Mo1 O6 Zr2 (C2/m, #12) was studied in MS0 (remark: doubtful: it includes the strain energy of another functional's geometry), where its E_f equals -3.0 eV atom⁻¹.
Within r2SCAN, H5 Ir1 Na2 (Pnma, #62) is found to have an energy above hull (E_hull) of 15 meV per atom, a cohesive energy of the solid of 3.02 eV atom⁻¹, a density of 4.97 g/cm³ and a formation energy per atom including spin-orbit coupling of -0.394 eV atom⁻¹.
Within r2SCAN, 8H-SiC (-3% uniaxial strain along [1-100]) is found to have a volume of 10 Å3/atom. When unstrained SiC (8-layer polytype, P63mc) is measured, the volume is 10.34 Å³/atom (diffraction).
Within PBEsol, Ga1 S1 Sb1 Se3 (P1, #1) is found to have a minimum optical phonon frequency ω_min at the Γ point (imaginary modes negative) of 30.73 cm-1.
Within MACE-MPA-0 (machine-learned potential), Co1 Ge1 Sm1 (P4/nmm, #129) is found to have a c44 of 38.71 GPa, a Γ-point frequency of the computational cell's topmost phonon branch of 227.2 cm-1, a ν (Hill average) of 0.266, a longitudinal sound velocity vl (polycrystalline) of 4.094 km s⁻¹, a transverse sound velocity vt of the polycrystalline aggregate of 2.313 km s⁻¹ and a ΘD (elastic) of 285.1 K.
Ba2 O6 Ta1 Ti1 (Fm-3m, #225) was studied in r2SCAN, where its volume equals 13 Å3/atom.
Within r2SCAN+rVV10, Nb1 Se5 (P-1, #2) is found to have an exfoliation energy of 19.8 meV/Å^2 and an exfoliation energy excluding the vdW contribution of 4.92 meV/Å^2.
HfMnAs (Pnma) was studied in r2SCAN, where its magnetic moment equals 0.0 μ_B/atom.
Within r2SCAN, Pd4 Ti3 (I4/mmm, #139) is found to have a density of 8.70 g/cm³.
Br8 Ge2 Mn1 Tl1 (P-1, #2) was studied in r2SCAN+U+rVV10, where its effective hole mass 23° away from the [1−11] direction equals 0.87 m₀, its effective hole mass 13° away from the [11−1] direction equals 1.1 m₀ and its effective hole mass 25° away from the [011] direction equals 1.4 m₀.
A substitutional zirconium impurity at the lithium site (Zr_Li) in ferroelectric LiTaO3 (R3c, #161) (in the growth that favours it most) was studied in r2SCAN with HSE06 band edges, where its defect formation energy at mid-gap equals -3.56 eV.
Within r2SCAN, Cu1 Pb1 Pr1 (P63/mmc, #194) is found to have a distance between the nearest copper and lead atoms of 2.67 Å and a distance between the nearest praseodymium and copper atoms of 3.35 Å.
Ag2 As1 Bi1 S4 (Imma, #74) was studied in r2SCAN, where its density of states effective mass for electrons equals 0.75 m₀, its Nc at room temperature equals 1.6e+19 cm^-3, its CB1–CB2 separation equals 0.06 eV, its hole effective mass equals 0.36 m₀, its density of states effective mass of holes equals 0.64 m₀ and its effective valence band density of states (300 K) equals 1.3e+19 cm^-3.
Within r2SCAN, C1 Ga1 Sc1 Ti2 (P4/mmm, #123) is found to have an absolute value of the nuclear quadrupole coupling constant of titanium of 84.4 MHz, a highest NQR transition frequency for Ti of 18.0 MHz, an electric field gradient (EFG) Vzz at gallium nuclei of 1.45 ×10²¹ V/m², a Ga quadrupolar asymmetry parameter ηQ of 0.00, an absolute value of the nuclear quadrupole coupling constant of gallium of 6.01 MHz and a highest NQR transition frequency for Ga of 3.01 MHz.
Within r2SCAN+U, La3MoO7 (Cmcm) is found to have a magnetic moment of 0.0 μ_B/atom.
Within r2SCAN, Cu4 P3 Sr1 (P4/mmm, #123) is found to have a modulus of rigidity (G) of 55.4 GPa, a Young's modulus of elasticity of 141 GPa, a Poisson ratio of 0.27, a density of 5.88 g/cm³, a B of 105 GPa and a Ranganathan–Ostoja-Starzewski anisotropy index of 0.20.
The (001) surface of AuCu2 (I41/amd) (23.0 Å film) was studied in PBEsol, where its workfunction equals 4.9 eV.
C2 Mg1 O6 V1 (R-3, #148) was studied in r2SCAN+U, where its Mg c-axis RMS displacement at 298 K equals 0.078 Å, its 298 K rms displacement ⟨u_⊥c²⟩^(1/2) of magnesium atoms equals 0.072 Å, its V c-axis RMS displacement at 298 K equals 0.071 Å, its 298 K rms displacement ⟨u_⊥c²⟩^(1/2) of vanadium atoms equals 0.062 Å, its C c-axis RMS displacement at 298 K equals 0.073 Å and its 298 K rms displacement ⟨u_⊥c²⟩^(1/2) of carbon atoms equals 0.065 Å.
Fe1 In1 Mn2 (F-43m, #216) was studied in PBEsol (remark: not the ground state), where its minimum optical phonon frequency ω_min at the Γ point (imaginary modes negative) equals 168.8 cm-1.
Within r2SCAN, AcOCl (P4/nmm) (at 600 K) is found to have a 3rd-order/2nd-order force ratio in percent for thermal displacements with classical statistics of 20, a four-phonon scattering as a percentage of all scattering of heat-carrying phonons of 15 and a percentage contribution of tunneling to thermal conductivity of 6.
Ho2 Sb5 (P21/m, #11) was studied in r2SCAN+rVV10, where its volume-normalized absorption cross section of a small nanosphere in water (400–700 nm) equals 12 μm²/μm³ and its volume-normalized absorption cross section of a small nanosphere in water (700–1350 nm) equals 4.0 μm²/μm³.
Within r2SCAN, the (101) face of Al21 Pt8 (I41/a, #88) (Al-terminated, with PtAl2 beneath) is found to have a surface relaxation Δz of the outer Al atoms (relative to the slab center, outward positive) of -0.18 Å.
Within r2SCAN+rVV10, a-Ge13Sb5Se82 (remark: a learned potential made the glass; this method failed its lab check; its conductivities tend to be low) is found to have a 600 K thermal conductivity by the Allen-Feldman (AF) method of 0.133 W/mK.
Within r2SCAN+rVV10 with HSE06 band edges, a substitutional fluorine impurity at the selenium site (F_Se) in As3 Sb1 Se6 (P21/m, #11) (site 2e at 0.98 0.25 0.63, in the growth that favours it most) is found to have a defect formation energy at mid-gap of 0.68 eV.